First-principles data

| compound | symmetry | system | method | remark | result | experiment |
|---|---|---|---|---|---|---|
| vasilite (Pd16S7) | - | - | r2SCAN meta-GGA | - | mean phonon frequency ⟨ω⟩ for Pd atoms 127 cm⁻¹; mean phonon frequency ⟨ω⟩ for S atoms 290 cm⁻¹ | - |
| intermetallic MgTaCo2 | P4/mmm | - | r2SCAN meta-GGA | - | CIE 1976 lightness 76; CIE 1976 a* coordinate -1; CIE 1976 b* coordinate 4; C* 4 | - |
| IrPt2B2 | C2/m | (100) surface, 12.1 Å film | optB86b-vdW | doubtful: it includes the strain energy of another functional's geometry | surface energy γ 2.11 J/m² | - |
| MgTiPt | P-3m1 | - | r2SCAN meta-GGA | - | Re(ε) at 633 nm -3.2; dielectric loss factor ε″ at 633 nm wavelength 24 | - |
| stannite Cu2HgSnSe4 | I-42m | B substituting for Sn, 1 in 4 | PET-OMat-S (machine-learned potential) | - | substitutional energy 1.27 eV | - |
| KLaS2(10-14)/hexagonal MoTe2(0001) interface | - | - | r2SCAN+rVV10 | - | W_sep 0.344 J/m²; shortest interfacial contact distance 3.66 angstrom; interface dipole potential -0.154 eV | - |
| YAl3N4 | Cm | Si on Al's site, site 2a at 0.24 0 0.89 | HSE06 hybrid DFT | - | (-1/+1) defect level above the top of the valence band 3.47 eV; (-1/+1) defect level below the bottom of the conduction band 0.26 eV | - |
| intermetallic Ta3FeRu2 | Cmmm | - | r2SCAN meta-GGA | - | Bader partial charge averaged over Ta sites 1.06 e; Bader partial charge averaged over Fe sites -0.55 e; Bader partial charge averaged over Ru sites -1.31 e | - |
| Y5Rh | C2/m | - | r2SCAN meta-GGA | metallic, and in good metals electrons carry most of the heat | B/G 1.76; compressional wave velocity 4.02 km s⁻¹; S-wave velocity VS 2.28 km s⁻¹; Debye-averaged speed of sound 2.54 km s⁻¹; Debye temperature (ΘD) 246 K; glass limit of κ_lat 0.51 W m-1 K-1 | - |
| CuGa2 | I4/mcm | - | r2SCAN meta-GGA | - | plasma energy 9.39 eV; RMS Fermi velocity 12.9 ×10⁵ m/s; ρ0 × λ 7.51 ×10⁻¹⁶ Ω m²; lowest free-carrier plasma energy 9.32 eV; maximum Drude plasma frequency 9.52 eV; product of bulk resistivity and mean free path (ρ0λ) along the optimal axis 7.04 ×10⁻¹⁶ Ω m² | - |
| Cd3SeTe2 (0 1 0) | Cc | d_slab = 20.2 Å | HSE06 hybrid DFT | - | surface ionization energy 5.84 eV | - |
| Ga2SnO4 (gallium tin oxide) | Ama2 | hole-type charge carriers | r2SCAN + spin-orbit coupling | - | 600 K Seebeck coefficient when doped to 1e+18 carriers per cubic centimeter 787 uV/K; 600 K Seebeck coefficient when doped to 1e+19 carriers per cubic centimeter 589 uV/K; 600 K Seebeck coefficient when doped to 1e+20 carriers per cubic centimeter 390 uV/K; 600 K Seebeck coefficient when doped to 1e+21 carriers per cubic centimeter 192 uV/K | - |
| Sm3OsO7 | Cmcm | - | r2SCAN meta-GGA | - | total moment (4f moments not included) 0.00 μB per formula unit | - |
| ilmenite-type SnTiO3 | R-3 | neutral vacant Sn site (Va_{Sn}), Sn-rich growth conditions | r2SCAN+rVV10 | - | formation energy before relaxation 4.42 eV; ΔM_net 0.0 Bohr magnetons | - |
| Ge–Te–Se glass (14 at.% Ge, 36 at.% Te and 50 at.% Se) | - | - | r2SCAN+rVV10 | a learned potential made the glass | mean Born charge of Ge 2.48 e; mean Born charge of Se -1.06 e; mean Born charge of Te 0.51 e | - |
| Mn2As | P4/nmm | - | DFT (PBEsol) | - | current-weighted carrier mean free path ℓ (300 K) 2.2 nm; absolute spin polarisation of the current 0.0 % | - |
| La4GaCBi | Cmcm | - | r2SCAN meta-GGA | - | calculated bandgap energy 0.00 eV | - |
| alpha-B2O3 | - | relaxed from P31 | PBEsol+D3(BJ) | - | volume 8.5 Å^3/atom | volume 9.05 Å³/atom (diffraction) |
| MgSiP2 | Pna21 | - | r2SCAN meta-GGA | - | vibrational free energy F_vib at T = 50 K 55 meV/atom; vibrational free energy F_vib at T = 100 K 53 meV/atom; vibrational free energy F_vib at T = 200 K 43 meV/atom; vibrational free energy F_vib at T = 298 K 24 meV/atom; vibrational free energy F_vib at T = 600 K -71 meV/atom; vibrational free energy F_vib at T = 1000 K -254 meV/atom | - |
| intermetallic MnCo4Al5 | P4/mmm | in the MnCo4Ga5 lattice | PBEsol+DMFT | - | largest long-lived d-shell local moment in the paramagnetic state 2.242 Bohr magnetons; maximum short-time (τ = 0) d-shell moment 2.754 Bohr magnetons | - |
| intermetallic Ca3RhPd | Fmmm | - | r2SCAN meta-GGA | - | Bader partial charge averaged over Ca sites 1.24 e; Bader partial charge averaged over Rh sites -2.03 e; Bader partial charge averaged over Pd sites -1.71 e | - |
| MnGa2WO8 (manganese gallium tungsten oxide) | Cmmm | at 300 kelvin | r2SCAN+U | - | phonon thermal conductivity (κph) 8.0 W m-1 K-1; isotopically pure lattice thermal conductivity 8.0 W m-1 K-1; κL at 100 nm grain size 5.8 W m-1 K-1; phonon thermal diffusivity 2.7 mm²/s; volumetric heat capacity at constant volume 2.96 MJ/(m³ K); heat-capacity-weighted mean anharmonic linewidth relative to frequency (%) 2.7 | - |
| EuAuSb | P63/mmc | - | HSE06 hybrid DFT | - | calculated bandgap energy 0.00 eV | band gap 0 eV (metallic, no gap) |
| CsPuSnCl6 | P312 | - | r2SCAN+U | - | E_hull 37 meV/atom; D_calc 3.35 g/cm^3 | - |